Simulation summary

When BaMgAu2 [R-3m] is calculated with DFT-r2SCAN, the intraband plasma frequency is 4.84 eV, the root-mean-square Fermi velocity is 6.90 ×10⁵ m/s, the resistivity–mean free path product (ρλ) is 15.7 ×10⁻¹⁶ Ω m², the ħω_p,min is 3.47 eV, the maximum plasma frequency is 5.40 eV and the resistivity–mean free path product along the best axis is 13.5 ×10⁻¹⁶ Ω m².
We ran r²SCAN+rVV10 on C7H11Cl3O [P-1] and found that its mean atomic volume is 10.6 Å3/atom. Experiment gives C7H11Cl3O (P-1) a volume of 11.51 Å³/atom (180 K, diffraction).
We ran r²SCAN and r²SCAN+rVV10 on Hf2TeS6 [C2/m] and found that its static dielectric constant is 60.8.
We ran DFT-r2SCAN on Pd8Bi2Te [C2/m] and found that its unscreened free-electron (Drude) plasma energy is 4.12 eV, its minimum unscreened plasma energy over polarizations is 3.09 eV, its localized surface plasmon resonance quality factor −ε1/ε2 at 633 nm is 0.25, its opaque-surface solar absorptance α_sol is 39 %, its visible light transmission (VLT) through a 10 nm film is 26 % and its width of the energy range where the principal components of Re ε differ in sign is 0.00 eV.